hexagonal FeGe [P6/mmm] by r2SCAN → maximum spin moment within an atomic sphere 2.34 Bohr magnetons [measured: ordered moment = 1.5 μB (B35-type hexagonal kagome (CoSn type), single crystal, for Fe, neutron scattering)]
La₁₀In₃Sn₃ [P6̄2m, No. 189] by r2SCAN (remark: metallic, and in good metals electrons carry most of the heat) → B/G 1.98, speed of longitudinal sound waves 3.42 km/s, shear sound velocity 1.88 km/s, mean sound velocity v_m 2.10 km/s, Debye temperature (Θ_D) 191 K, κ_L,min 0.37 W m-1 K-1
Ag₂Nb₄O₁₁ [R3̄c, No. 167] by r2SCAN (remark: elastically unstable) → mass density 6.15 g/cc
Sr2CuRhO6 [I4/m], at 300 K by r2SCAN → cubic-to-harmonic force ratio in percent at classical thermal displacements 19, four-phonon share of heat-carrying phonon scattering in per cent 12, percentage contribution of tunneling to thermal conductivity 19
V₂S₃ [R3̄c, No. 167], (112̄0) surface, 8.4 Å film by HSE06 → E_vac − E_VBM 5.71 eV
Zr₂FePd [P4/mmm, No. 123] by r2SCAN → compression modulus 131 GPa
KBiP2S6 [P21], electrons by r2SCAN + spin-orbit coupling → Seebeck coefficient at 900 K and a carrier concentration of 1e+18 cm⁻³ -723 uV/K, Seebeck coefficient at 900 K and a carrier concentration of 1e+19 cm⁻³ -525 uV/K, Seebeck coefficient at 900 K and a carrier concentration of 1e+20 cm⁻³ -326 uV/K, Seebeck coefficient at 900 K and a carrier concentration of 1e+21 cm⁻³ -121 uV/K
Hf₂Rh₂Cu₂InAl [P4̄m2, No. 115] by r2SCAN → occupation n_5d per Hf atom 3.0, centroid of the occupied Hf 5d PDOS (E_F = 0) -2.81 eV, occupation n_4d per Rh atom 8.4, centroid of the occupied Rh 4d PDOS (E_F = 0) -2.84 eV, occupation n_3d per Cu atom 9.7, centroid of the occupied Cu 3d PDOS (E_F = 0) -3.55 eV